First-principles data

- Si (111) contacted by Hf₃Si₂: r2SCAN with HSE06 band edges (remark: this method failed its lab check) ΦBn 0.41 eV, ΦBp 0.71 eV
- β-GeSe₂: r2SCAN+rVV10 germanium 4s occupation number per atom 1.3, band center ε_4s − E_VBM of occupied Ge states -9.28 eV, germanium 4p occupation number per atom 2.2, selenium 4p occupation number per atom 4.3, band center ε_4p − E_VBM of occupied Se states -2.11 eV
- TbB₂ (P6/mmm): HSE06+D3 mean atomic volume 11.8 Å³ per atom [measured: volume = 12.20 Å³/atom (diffraction)]
- amorphous Hf66Si29Al5 oxide: r2SCAN+rVV10 (remark: a learned potential made the glass) material density 7.044 g cm⁻³, modulus of elasticity in tension 122.815 GPa, average number of nearest neighbors per cation 5.550, avg. bond length 1.991 Å, E_form -3.454 eV/atom